First-principles data

| Formula | Space group | Case | Theory | Remark | Result | expt. |
|---|---|---|---|---|---|---|
| Al3Ga3N5P | Pmm2 | -0.5% uniaxial strain along [010] | DFT (r2SCAN) | - | longest distance from Ga to its first shell of neighbours 1.988 Å; mean transverse strain 0.147 % | - |
| Mg2Ni2RhZn5 | P4/mbm | - | DFT (r2SCAN) | - | wavelength (dip in reflectance) 450 nm; reflectance (dip in reflectance) 43 % | - |
| V2BiGdO8 | I-4m2 | - | hybrid DFT (HSE06) | - | calculated band gap 4.1 eV | V2BiGdO8 (alloy, I41/amd): band gap = 2.6 eV (diffuse reflectance) |
| ScNi4Sb | F-43m | - | DFT (r2SCAN) | - | field gradient Vzz (Sc) 0.02 ×10²¹ V/m²; field gradient Vzz (Ni) -6.46 ×10²¹ V/m²; field gradient's asymmetry (Ni) 0.05; quadrupole coupling size (Ni) 25.3 MHz; highest NQR line (Ni) 12.7 MHz; field gradient Vzz (Sb) 0.77 ×10²¹ V/m² | - |
| Cr2Cs2O7 | P-1 | - | DFT (r2SCAN) | - | energy above hull 0.0 meV/atom; cohesive energy 4.61 eV/atom; density 3.60 g/cm³ | - |
| AlAgTeSe (010) surface | Cc | outermost layer AgTe, subsurface AlSe | r²SCAN+rVV10 | - | tensile surface stress averaged over directions 0.8 N/m | - |
| Pt2ScYSb2 | Pm | - | DFT (r2SCAN) | - | energy above hull 10 meV/atom; cohesive energy 5.42 eV/atom; density 9.40 g/cm³; formation energy with spin-orbit coupling -1.303 eV/atom | - |
| HgCu2SiS4 | Pc | - | CHGNet 0.3.0 (machine-learned potential) | - | lowest optical phonon at the zone centre (negative if imaginary) 28.52 cm⁻¹ | - |
| Au3Pt3Mg2 | Pmmm | - | DFT (r2SCAN) | - | states at Fermi level with spin-orbit coupling 0.28 per eV per atom | - |
| Mo (110)/WC-ended W2C (110) interface | - | - | r²SCAN+rVV10 | - | work of separation 5.21 J/m²; work of adhesion (at most twice the metal's surface energy) 5.21 J/m²; contact angle 57.0 degrees; spacing 1.55 Å | - |
| CuP4O11 | P-1 | - | r²SCAN+U | - | Curie temperature 1.4 K; mean field temperature 3.6 K; Curie Weiss temperature 3.6 K; magnon bandwidth 3.7 meV | - |
| VCr3AlTe8 | R3m | - | r²SCAN+rVV10 | - | site moments (Al) 0.03 μB; site moments (Cr) 3.08 μB; site moments (V) 1.98 μB | - |
| junction between LaAl0.75Y0.25O3 and NaNb0.75Sb0.25O3 (substrate: SrTiO3(001)) | - | - | a dielectric-dependent hybrid with spin–orbit coupling | this method failed a lab check: barrier for electrons | electron barrier from the first layer into the second -2.67 eV | - |
| InLa4Te2Se | P2/m | - | r²SCAN+rVV10 | - | field gradient Vzz (In) 6.30 ×10²¹ V/m²; field gradient's asymmetry (In) 0.21; quadrupole coupling size (In) 118 MHz; highest NQR line (In) 19.5 MHz; field gradient Vzz (Se) -2.39 ×10²¹ V/m²; field gradient's asymmetry (Se) 0.43 | - |
| Al3Ni2Li3 (10-10) surface | P-62m | - | DFT (r2SCAN) | - | surface energy 1.2 J/m2 | - |
| Nb2RuBa2KO9 | P2/m | - | DFT (r2SCAN) | - | shear modulus 110 GPa; Young's modulus 274 GPa | - |
| Bi3BS6 | Cmc21 | - | DFT (r2SCAN) | - | elastic constant (C44) 9.5 GPa; elastic constant (C55) 13.5 GPa; elastic constant (C66) 15.5 GPa | - |
| HfGeB2O6 | R-3 | - | DFT (r2SCAN) | - | field gradient Vzz (O) -5.78 ×10²¹ V/m²; field gradient's asymmetry (O) 0.78; quadrupole coupling size (O) 3.58 MHz; highest NQR line (O) 0.982 MHz | - |
| LiSiBO4 | I-4 | - | r²SCAN+rVV10 | - | density 2.80 g/cm³; energy above competing phases -12 meV/atom; cohesive energy 6.23 eV/atom | - |
| AlLa6Ge2 | Immm | - | DFT (r2SCAN) | - | energy of formation -0.6 eV/atom | - |
| CuCo3P4O16 | Pm | - | r²SCAN+U | - | bulk over shear modulus 1.22; longitudinal sound speed 5.12 km/s; transverse sound speed 3.20 km/s; mean sound speed 3.53 km/s; Debye temperature 467 K; minimum lattice thermal conductivity 1.3 W/(m K) | - |
| PuSc2Rb3Se6 | C2/m | - | r²SCAN+rVV10 shifted to the HSE06 gap | - | refractive index at 589 nm (nearly perpendicular to the ab plane) 2.21; refractive index at 589 nm (at 3° from a) 2.43; refractive index at 589 nm (along b) 2.44 | - |
| AuCuCs2Cl2Br4 | I4/mmm | neutral Cs-site vacancy (VCs), 30-atom cell, from the pure elements | DFT (PBEsol) | doubtful | defect formation energy 4.6 eV | - |
| Y7Sc4AlN12 | P3m1 | - | r²SCANh | - | net moment 0.0 μB/atom | - |
| Zn2PbCs2Se4 | C2/m | - | DFT (PBEsol) | - | mean electron mass 0.41 m_e | - |
| Ga2BaSi2O8 | C2/c | Si-site vacancy (VSi), site 8f at 0.08 0.36 0.52, in the growth that favours it most | r²SCAN with HSE06 band edges | further charges may be stable | formation energy with Fermi level in mid gap 6.00 eV | - |
| SnNi9Cr2 | P4/mmm | - | DFT (r2SCAN) | - | electrons per atom (filled shells, Sn 5p) 3.0; band centre from the Fermi level (filled shells, Sn 5p) -4.70 eV | - |
| Fe3CrSc2 | P6_3/mmc | - | DFT (r2SCAN) | - | states at the Fermi level 0.70 per eV per atom | - |
| HfCs2I5Cl | I4mm | - | r²SCAN+rVV10 | - | mean electron mass 1.20 m_e | - |
| Bi2Mg2Sr | P-3m1 | H at an interstitial site (H(i)), in the growth that favours it most | r²SCAN+rVV10 with HSE06 band edges | - | formation energy with Fermi level at valence band top (charge +1) 1.53 eV; formation energy with Fermi level at valence band top (charge -1) 1.92 eV | - |
| I-42d AgAlTe2(101) on F-43m AlP(110) | - | - | r²SCAN+rVV10 with HSE06 band edges | - | valence offset (film less substrate) 0.633 eV; conduction offset (film less substrate) 0.330 eV | - |
| ordered Mg0.5Hg0.25Zn0.25S | I-42m | Li-on-Hg substitution (LiHg) | r²SCAN with HSE06 band edges | further charges may be stable | zero phonon line (electron capture at charge 0) 2.16 eV; relaxation energy (electron capture at charge 0) 0.76 eV; mean phonon energy (electron capture at charge 0) 28 meV; lower bound on the Huang Rhys factor (electron capture at charge 0) 27.6; classical barrier to nonradiative capture (electron capture at charge 0) 0.65 eV; emission peak if radiative (electron capture at charge 0) 1.40 eV | - |